r2SCAN predicts that Au$_{4}$Ba$_{3}$Pt$_{2}$ in C2/m has a G-modulus of 19.0 GPa, an elastic modulus of 51.4 GPa, a Poisson's ratio (μ) of 0.36, a ρ of 10.7 g/cm³, a bulk modulus (K) of 54.8 GPa and a universal anisotropic index of 0.79. r2SCAN+U gives MnIn2TiO6 in R3 a G-modulus of 63.6 GPa, an elastic modulus of 169 GPa, a Poisson's ratio (μ) of 0.33, a ρ of 6.01 g/cm³, a bulk modulus (K) of 164 GPa and a universal anisotropic index of 0.40. r2SCAN gives Co$_{5}$Fe$_{4}$ in I4/mmm a G-modulus of 111 GPa and an elastic modulus of 281 GPa. r2SCAN gives La$_{3}$MgZn$_{2}$ in P4/mmm a G-modulus of 22.3 GPa, an elastic modulus of 56.9 GPa, a Poisson's ratio (μ) of 0.28, a ρ of 5.64 g/cm³, a bulk modulus (K) of 42.4 GPa and a universal anisotropic index of 1.7. r2SCAN predicts that orthorhombic Nd$_3$AlO$_6$ in Cmc2$_1$, orthorhombic has a G-modulus of 59 GPa. r2SCAN gives BaCdO$_{2}$ in Pnma a G-modulus of 40.2 GPa, an elastic modulus of 105 GPa, a Poisson's ratio (μ) of 0.31, a ρ of 6.91 g/cm³, a bulk modulus (K) of 93.3 GPa and a universal anisotropic index of 0.12. r2SCAN gives CrTaO$_{4}$ (chromium(III) tantalate) in P2/c a G-modulus of 100 GPa and an elastic modulus of 262 GPa. Measurements on CrTaO4 (alloy, P42/mnm) find a shear modulus of 107 GPa and a Young's modulus of 268 GPa. r2SCAN predicts that Al$_{5}$Fe$_{3}$ in P4/mmm has a G-modulus of 106 GPa, an elastic modulus of 247 GPa, a Poisson's ratio (μ) of 0.17, a ρ of 5.03 g/cm³, a bulk modulus (K) of 125 GPa and a universal anisotropic index of 0.53. r2SCAN+U+rVV10 gives F$_{3}$Mn$_{2}$N in F-43m a G-modulus of 22 GPa and an elastic modulus of 60 GPa. r2SCAN gives Nd$_{2}$ScSi$_{2}$ in P4/mbm a G-modulus of 56.3 GPa, an elastic modulus of 136 GPa, a Poisson's ratio (μ) of 0.21, a ρ of 5.35 g/cm³, a bulk modulus (K) of 78.9 GPa and a universal anisotropic index of 0.34. r2SCAN+rVV10 gives BiSc$_{2}$Te in P6$_{3}$/mmc a G-modulus of 39 GPa and an elastic modulus of 99 GPa. r2SCAN gives Cu$_{4}$NiZn$_{4}$ in I4/mmm a G-modulus of 45.5 GPa, an elastic modulus of 123 GPa, a Poisson's ratio (μ) of 0.35, a ρ of 8.66 g/cm³, a bulk modulus (K) of 137 GPa and a universal anisotropic index of 2.6.